r2SCAN run on rhombohedral BaGdO2 in R-3m, #166 (remark: without LO-TO splitting) finished: highest optical phonon frequency at Γ = 387 cm^-1
MACE-MPA-0 (machine-learned potential) run on tetragonal Cu2ScIn5P4S4 in I-42m, #121 (remark: without LO-TO splitting) finished: highest optical phonon frequency at Γ = 307 cm^-1
PET-MAD-S 1.6 (machine-learned potential) run on trigonal CdS in P3_121, #152 (remark: without LO-TO splitting) finished: highest optical phonon frequency at Γ = 303 cm^-1; vs measured: CdS (F-43m): highest zone-centre phonon 246 cm⁻¹ (film, 4.1 nm, 100 K, in situ resonant Raman)
Stillinger-Weber (force field) run on rhombohedral CdZn4SeTe4 in R3m, #160, (10-10) biaxial strain, ε∥ = +2.4%, ε⊥ = 0 (remark: without LO-TO splitting) finished: highest optical phonon frequency at Γ = 288 cm^-1
PET-OMat-S (machine-learned potential) run on VPd3Se4 in P-43m, on the lattice of VNi3Se4 (remark: without LO-TO splitting) finished: highest optical phonon frequency at Γ = 299 cm^-1
MACE-MPA-0 (machine-learned potential) run on orthorhombic Zr3Co4Ge2Si2 in Immm, #71 (remark: without LO-TO splitting) finished: highest optical phonon frequency at Γ = 409 cm^-1
r2SCAN run on monoclinic Sc4HfTiIr6 in C2/m, #12, -1% (100) biaxial strain (remark: without LO-TO splitting) finished: highest optical phonon frequency at Γ = 300 cm^-1
r2SCAN+U run on triclinic Mg2MnMoO6 in P1, #1 (remark: without LO-TO splitting) finished: highest optical phonon frequency at Γ = 727 cm^-1
r2SCAN run on trigonal LaY2NC2 in P-3m1, #164, -1% (0001) biaxial strain (remark: without LO-TO splitting) finished: highest optical phonon frequency at Γ = 482 cm^-1
HSE06 run on MgP2O6 in P-31m (remark: without LO-TO splitting) finished: highest optical phonon frequency at Γ = 934 cm^-1
HSE06 run on YSc3In4 in I4/mmm (remark: without LO-TO splitting) finished: highest optical phonon frequency at Γ = 240 cm^-1
rigid-ion Morse (force field) run on MgSnO3 in P21/m (remark: without LO-TO splitting) finished: highest optical phonon frequency at Γ = 779 cm^-1
GFN1-xTB (tight binding) run on orthorhombic Ga4AlP4Sb in Imm2, #44, (001) biaxial strain, ε∥ = -3%, ε⊥ = 0 (remark: without LO-TO splitting) finished: highest optical phonon frequency at Γ = 472 cm^-1
LDA run on SnSe in P63mc, on the lattice of GeSe (remark: without LO-TO splitting) finished: highest optical phonon frequency at Γ = 235 cm^-1
PBEsol run on chalcopyrite ZnSnAs2, -1% (001) biaxial strain (remark: without LO-TO splitting) finished: highest optical phonon frequency at Γ = 244 cm^-1
PBEsol run on tetragonal Li2CoSnS4 in I-42m, #121 (remark: without LO-TO splitting) finished: highest optical phonon frequency at Γ = 387 cm^-1
optB88-vdW run on cubic Ca2AuAs in Fm-3m, #225 (remark: without LO-TO splitting) finished: highest optical phonon frequency at Γ = 190 cm^-1
PBEsol run on hexagonal Ti2NbAl3 in P-6m2, #187 (remark: without LO-TO splitting) finished: highest optical phonon frequency at Γ = 342 cm^-1
r2SCAN+rVV10 run on Cu2ZnGeTe3S in Cm (remark: without LO-TO splitting) finished: highest optical phonon frequency at Γ = 310 cm^-1
PBEsol run on orthorhombic ZrTa3Ga2 in Fmm2, #42 (remark: without LO-TO splitting) finished: highest optical phonon frequency at Γ = 299 cm^-1
HSE06 run on tetragonal WMo2Ni in I4/mmm, #139 (remark: without LO-TO splitting) finished: highest optical phonon frequency at Γ = 212 cm^-1
rVV10 run on monoclinic Zr2TiSe6 in C2/m, #12 (remark: without LO-TO splitting) finished: highest optical phonon frequency at Γ = 250 cm^-1
r2SCAN run on monoclinic AgGaO(SO4) in C2/c, #15 (remark: has imaginary modes; without LO-TO splitting) finished: highest optical phonon frequency at Γ = 1102 cm^-1
r2SCAN+rVV10 run on ScSe3 in Cmcm (remark: without LO-TO splitting) finished: highest optical phonon frequency at Γ = 230 cm^-1
MACE-MPA-0+D3(BJ) (machine-learned potential) run on rhombohedral Ca2AsPS6 in R3, #146, (0001) biaxial strain, ε∥ = +1%, ε⊥ = 0 (remark: without LO-TO splitting) finished: highest optical phonon frequency at Γ = 512 cm^-1
r2SCAN+rVV10 run on monoclinic ZnSnSbAs in Cc, #9 (remark: without LO-TO splitting) finished: highest optical phonon frequency at Γ = 237 cm^-1
r2SCAN+rVV10 run on tetragonal AgCuIn2Se4 in I-42m, #121 (remark: without LO-TO splitting) finished: highest optical phonon frequency at Γ = 215 cm^-1
r2SCAN run on tetragonal Mn4RhAu3 in I4/mmm, #139 (remark: not the ground state; doubtful: it relaxed to a cell whose proportions differ from the given one's by over 8%; without LO-TO splitting) finished: highest optical phonon frequency at Γ = 223 cm^-1
r2SCAN run on trigonal K3Y(PO4)2 in P-3m1, #164 (remark: has imaginary modes; without LO-TO splitting) finished: highest optical phonon frequency at Γ = 1188 cm^-1
r2SCAN run on monoclinic SnO(SO4) in C2/c, #15 (remark: without LO-TO splitting) finished: highest optical phonon frequency at Γ = 1156 cm^-1
WC run on trigonal CsNaCd2Sb2 in P-3m1, #164 (remark: without LO-TO splitting) finished: highest optical phonon frequency at Γ = 197 cm^-1
PET-OMat-S (machine-learned potential) run on tetragonal Ba2Pd4Sn3Bi in P-4m2, #115 (remark: without LO-TO splitting) finished: highest optical phonon frequency at Γ = 156 cm^-1